## Ag1 Al5 in Pmmm
r²SCAN results
bare conduction-electron plasma energy Ep: 9.63 eV
lowest bare plasma energy over all polarisations: 8.67 eV
lowest plasmon energy ħω_pl: 15.62 eV
Q_LSP (−ε′/ε″) at 633 nm: 1.3
solar absorptivity of the opaque material: 14 %
visible transmittance T_vis at a film thickness of 10 nm: 10 %

## Cr1 Cu2 O24 P6 Ti3 in R3
r²SCAN+U results
crystallographic density Dx: 3.39 g cm⁻³

## Sn1 Ti2 in I4/mmm, with the lattice vectors of Hf2Sn
HISS results
calculated band-gap energy: 0.00 eV

## O4 Si1 Ti1 in P2/c
GGA-PBEsol results
G_VRH: 131.0 GPa
Young's modulus E in the Hill approximation: 336.8 GPa
isotropic Poisson ratio (VRH): 0.286
speed of sound (longitudinal, polycrystalline): 10.02 km s⁻¹
polycrystalline shear wave velocity: 5.486 km s⁻¹

## O4 Sr1 in P2/m
LDA results
DOS near EF (about ±0.2 eV): 0.996 states/eV per atom

## As1 In4 P3 in Amm2
r²SCAN and r²SCAN+rVV10 results
wavenumber of the highest-lying longitudinal polar phonon: 335 cm^-1

## Ge1 O4 Sr2 in P2_1/c, point defect N(O), Wyckoff position 4e at (0.28, 0.52, 0.06)
r²SCAN with HSE06 band edges results
transition level ε(0/-1) measured from the VBM: 3.04 eV
transition level ε(0/-1) measured down from the CBM: 2.48 eV

## Ga4 S2 Se1 Te1 in Cm, biaxially strained by +2% in the (100) plane
r²SCAN+D3(BJ) results
frequency of the lowest Γ-point optical mode (negative values denote imaginary frequencies): 60.33 cm^-1

## Ga1 Nb1 O6 Sr2 in I4/m, point defect F(O), 8h site at (0.22, 0.28, 0)
r²SCAN with HSE06 band edges results
remark: further charges may be stable
transition level ε(+1/0) measured from the VBM: 4.00 eV
transition level ε(+1/0) measured down from the CBM: 0.96 eV

## Gd2 Hf1 Mg1 O6 in Ibca
r²SCAN results
crystallographic density Dx: 7.40 g cm⁻³
energy relative to competing phases: 83 meV atom⁻¹
cohesion energy: 6.85 eV per atom

## Mn6 Sn6 Y1 in P6/mmm
r²SCAN results
B0: 58 GPa

## amorphous SiO2 on GaAs(001)
r²SCAN with HSE06 band edges results
remark: a learned potential made the glass; not checked against measurements
barrier height for holes going from GaAs to SiO2: 2.63 eV
IPE threshold: 3.94 eV

## Ir5 Ni1 in P4/mmm
r²SCAN+SOC results
calculated band-gap energy: 0.00 eV

## Cl4 K2 Pb1 in Pbam
r²SCAN+rVV10 results
nearest-neighbour Pb–Cl distance: 2.85 Å
nearest-neighbour K–Cl distance: 3.09 Å

## B11 Li6 O22 Rb5 in C2
r²SCAN shifted to the HSE06 gap results
direct absorption edge (α = 1 μm⁻¹): 7.04 eV
calculated onset–gap separation (E_onset − E_gap): 0.95 eV
direct absorption edge (α = 10 μm⁻¹): 8.22 eV
direct absorption coefficient at 589 nm: 0.00 per μm
ideal PCE at 0.5 μm absorber thickness (direct transitions only): 0.0 %

## Cu1 Pd8 in I4/mmm
r²SCAN results
remark: metallic, and in good metals electrons carry most of the heat
K/G: 3.38
vl: 4.62 km s⁻¹
S-wave velocity VS: 2.13 km s⁻¹
average sound velocity: 2.40 km s⁻¹
θD: 292 K
κ_min: 0.83 W/m·K

## I1 Sb1 Te1 in C2/m
vdW-DF-cx results
enthalpy of formation: -0.22 eV per atom
observed: formation enthalpy -55.9 kJ/mol (at 298 K, by electromotive force measurements)

## Ge1 S2 in I-42d
r²SCAN results
per cent change in a-axis length for a unit-cell volume change of 1 per cent: 0.57
axial strain εc (%) at a volume strain of 1%: -0.13

## B2 Cd5 O10 Pb1 in Pnma
r²SCAN results
enthalpy of formation: -1.63 eV per atom

## Al6 Cu7(10-11) surface in R-3m, thickness t = 4.1 Å
SOGGA results
remark: doubtful: it includes the strain energy of another functional's geometry
surface energy γ: 1.62 J/m2

## Li1 Sn1 Y1 in Pnma
r²SCAN results
nearest-neighbour Li–Sn distance: 2.72 Å
nearest-neighbour Li–Y distance: 3.14 Å

## Ba1 O10 Sc2 Si3(100) surface in P2_1/m, 2 O termination above O
r²SCAN results
outward relaxation of surface O atoms relative to the slab center: -0.02 Å

## Br1 In1 O1 in Pmmn, for T = 600 K
r²SCAN+rVV10 results
lattice component of thermal conductivity (κl): 2.2 W/m·K
lattice thermal conductivity without isotope scattering: 2.2 W/m·K
lattice contribution to the thermal conductivity with 100 nm grains: 1.8 W/m·K
lattice component of thermal diffusivity: 1.2 mm²/s
constant-volume heat capacity: 1.88 MJ/(m³ K)
heat-capacity-weighted anharmonic phonon linewidth as a percentage of frequency: 6.4

## Fm-3m K2SiF6(110) on P42/mnm SnO2(100), fit 2
r²SCAN+rVV10 results
work of separation: 0.342 J/m2
shortest interatomic distance across the interface: 2.32 Å
interface dipole: -1.23 eV